| crystal | symmetry | method | remark | static relative permittivity | experiment |
|---|---|---|---|---|---|
| PbF2 | Fm-3m | B3LYP | - | 39 | static permittivity 29 (fluorite, single crystal, 298 K) |
| SnS2 | R-3m | r2SCAN and r2SCAN+rVV10 | - | 13 | SnS2 (P-3m1): static permittivity 17.8 (in the basal plane, infrared reflectivity) |
| tetragonal bismuth cuprate | P4/ncc | PBEsol+U | - | 22 | static permittivity 30 (single crystal, along c, parallel-plate capacitance) |
| tetragonal SrDy$_2$Al$_2$O$_7$ | I4/mmm | r2SCAN | - | 23 | - |
| SrAg2S2 | P-3m1 | PBEsol | doubtful | 15 | - |
| YBiO4 | P2/c | r2SCAN | - | 23 | - |
| BeCdSe2 | Pmn21 | r2SCAN | - | 9 | - |